{"compound": "TiRu", "space_group": "R-3m", "method": "PBEsol", "average linear thermal expansion coefficient at 300 K [ppm/K]": 6.382, "Grüneisen γ(300 K)": 1.668, "molar heat capacity at constant pressure and 300 K [J/(mol K)]": 46.14, "S(298.15 K) [J/(mol K)]": 52.26}
{"compound": "MgLu", "space_group": "R-3m, #166", "method": "PET-OMAD-S (machine-learned potential)", "average linear thermal expansion coefficient at 300 K [ppm/K]": 14.64, "Grüneisen γ(300 K)": 1.292, "molar heat capacity at constant pressure and 300 K [J/(mol K)]": 48.44, "S(298.15 K) [J/(mol K)]": 81.14}
{"compound": "rock-salt tin telluride (SnTe)", "space_group": "Fm-3m, #225", "system": "P = 1.5 GPa", "method": "PBEsol", "average linear thermal expansion coefficient at 300 K [ppm/K]": 14.71, "Grüneisen γ(300 K)": 1.792, "molar heat capacity at constant pressure and 300 K [J/(mol K)]": 50.28, "S(298.15 K) [J/(mol K)]": 97.16, "experimental value": "SnTe (Fm-3m) at ambient pressure: heat capacity = 12.422 cal/(mol K) (298 K); SnTe (cubic, Fm-3m) at ambient pressure: linear thermal expansion coefficient = 21 10⁻⁶/K (270 K), standard entropy = 103 J/(mol K)"}
{"compound": "ZrSiO4", "space_group": "I41/amd", "method": "PET-OMAD-S (machine-learned potential)", "average linear thermal expansion coefficient at 300 K [ppm/K]": 2.819, "Grüneisen γ(300 K)": 0.686, "molar heat capacity at constant pressure and 300 K [J/(mol K)]": 101.46, "S(298.15 K) [J/(mol K)]": 86.94, "experimental value": "linear thermal expansion coefficient = 4.1 10⁻⁶/K (zircon), Grüneisen parameter = 1.071 (zircon, 298 K), heat capacity = 98.4 J/(mol K) (zircon, 298 K), standard entropy = 84 J/(mol K) (zircon, 298 K)"}
{"compound": "orthorhombic iron disulfide (FeS2)", "method": "PBEsol", "average linear thermal expansion coefficient at 300 K [ppm/K]": 7.160, "Grüneisen γ(300 K)": 1.452, "molar heat capacity at constant pressure and 300 K [J/(mol K)]": 60.90, "S(298.15 K) [J/(mol K)]": 50.37, "experimental value": "heat capacity = 62 J/(mol K) (marcasite), standard entropy = 53.9 J/(mol K) (marcasite, 298 K); FeS2 (pyrite, Pa-3): linear thermal expansion coefficient = 9.1 10⁻⁶/K (313 K), Grüneisen parameter = 1.47"}
{"compound": "fcc Ir", "space_group": "Fm-3m", "method": "PBE", "average linear thermal expansion coefficient at 300 K [ppm/K]": 6.807, "Grüneisen γ(300 K)": 2.529, "molar heat capacity at constant pressure and 300 K [J/(mol K)]": 25.08, "S(298.15 K) [J/(mol K)]": 36.61, "experimental value": "linear thermal expansion coefficient = 6.8 10⁻⁶/K (approximate design value), Grüneisen parameter = 1.97, heat capacity = 25 J/(mol K) (fcc), standard entropy = 35.5 J/(mol K) (298.15 K, evaluated compilation)"}
{"compound": "potassium iodide (KI)", "space_group": "Fm-3m, #225", "method": "PBEsol", "average linear thermal expansion coefficient at 300 K [ppm/K]": 40.85, "Grüneisen γ(300 K)": 1.576, "molar heat capacity at constant pressure and 300 K [J/(mol K)]": 52.12, "S(298.15 K) [J/(mol K)]": 106.78, "experimental value": "linear thermal expansion coefficient = 41.2 10⁻⁶/K (300 K), Grüneisen parameter = 1.539 (rock salt, single crystal, 298 K, ultrasonic pulse), heat capacity = 52.93 J/(mol K) (298 K), standard entropy = 106 J/(mol K) (298 K)"}
{"compound": "Cu3Au-type Pt3Zn", "method": "PBEsol", "average linear thermal expansion coefficient at 300 K [ppm/K]": 9.866, "Grüneisen γ(300 K)": 2.603, "molar heat capacity at constant pressure and 300 K [J/(mol K)]": 100.88, "S(298.15 K) [J/(mol K)]": 160.96}
{"compound": "rock-salt SnAs", "space_group": "Fm-3m", "method": "PBEsol", "average linear thermal expansion coefficient at 300 K [ppm/K]": 15.59, "Grüneisen γ(300 K)": 2.003, "molar heat capacity at constant pressure and 300 K [J/(mol K)]": 50.50, "S(298.15 K) [J/(mol K)]": 84.84}
{"compound": "TiMo", "space_group": "Pm-3m", "method": "PBEsol", "average linear thermal expansion coefficient at 300 K [ppm/K]": 8.828, "Grüneisen γ(300 K)": 1.842, "molar heat capacity at constant pressure and 300 K [J/(mol K)]": 49.88, "S(298.15 K) [J/(mol K)]": 68.48}
{"compound": "body-centered cubic tungsten (W)", "method": "PBE", "average linear thermal expansion coefficient at 300 K [ppm/K]": 4.614, "Grüneisen γ(300 K)": 1.721, "molar heat capacity at constant pressure and 300 K [J/(mol K)]": 24.25, "S(298.15 K) [J/(mol K)]": 33.49, "experimental value": "linear thermal expansion coefficient = 4.6 10⁻⁶/K (α), Grüneisen parameter = 1.6, heat capacity = 23.9 J/(mol K) (298 K), standard entropy = 33.5 J/(mol K) (bcc, 298 K)"}
{"compound": "Cu3ScGa2O6", "space_group": "C2/m, #12", "method": "PET-OMAD-S (machine-learned potential)", "average linear thermal expansion coefficient at 300 K [ppm/K]": 5.204, "Grüneisen γ(300 K)": 0.791, "molar heat capacity at constant pressure and 300 K [J/(mol K)]": 236.9, "S(298.15 K) [J/(mol K)]": 261.2}
{"compound": "ordered Ta0.75Nb0.25", "space_group": "Fm-3m, #225", "method": "PBEsol", "average linear thermal expansion coefficient at 300 K [ppm/K]": 6.753, "Grüneisen γ(300 K)": 1.747, "molar heat capacity at constant pressure and 300 K [J/(mol K)]": 25.32, "S(298.15 K) [J/(mol K)]": 39.76}
{"compound": "magnesium metasilicate ilmenite (MgSiO3)", "method": "PBEsol", "average linear thermal expansion coefficient at 300 K [ppm/K]": 6.564, "α⊥c(300 K) [ppm/K]": 5.619, "linear thermal expansion coefficient parallel to the c axis at 300 K [ppm/K]": 8.453, "Grüneisen γ(300 K)": 1.308, "molar heat capacity at constant pressure and 300 K [J/(mol K)]": 80.50, "S(298.15 K) [J/(mol K)]": 54.70, "experimental value": "linear thermal expansion coefficient = 8.13 10⁻⁶/K (298 to 876 K, X-ray cell volumes), linear thermal expansion coefficient = 10 10⁻⁶/K (ilmenite, along c, 298 to 876 K), heat capacity = 78 J/(mol K) (ilmenite, 300 K), standard entropy = 54.013 J/(mol K) (akimotoite, 298 K); MgSiO3 (orthorhombic): Grüneisen parameter = 0.926 (298 K, from measured expansion, bulk modulus and heat capacity)"}
{"compound": "ScNi", "space_group": "Pm-3m, #221", "system": "P = 4 GPa", "method": "PBEsol", "average linear thermal expansion coefficient at 300 K [ppm/K]": 10.23, "Grüneisen γ(300 K)": 1.541, "molar heat capacity at constant pressure and 300 K [J/(mol K)]": 48.54, "S(298.15 K) [J/(mol K)]": 66.84}
{"compound": "rock-salt lead selenide (PbSe)", "method": "PET-OMAD-S (machine-learned potential)", "average linear thermal expansion coefficient at 300 K [ppm/K]": 21.84, "Grüneisen γ(300 K)": 2.177, "molar heat capacity at constant pressure and 300 K [J/(mol K)]": 51.32, "S(298.15 K) [J/(mol K)]": 105.02, "experimental value": "linear thermal expansion coefficient = 20 10⁻⁶/K (NaCl type), Grüneisen parameter = 1.65 (NaCl type), heat capacity = 50.3 J/(mol K) (NaCl type, 300 K), standard entropy = 24.5 cal/(mol K) (NaCl type, 298 K)"}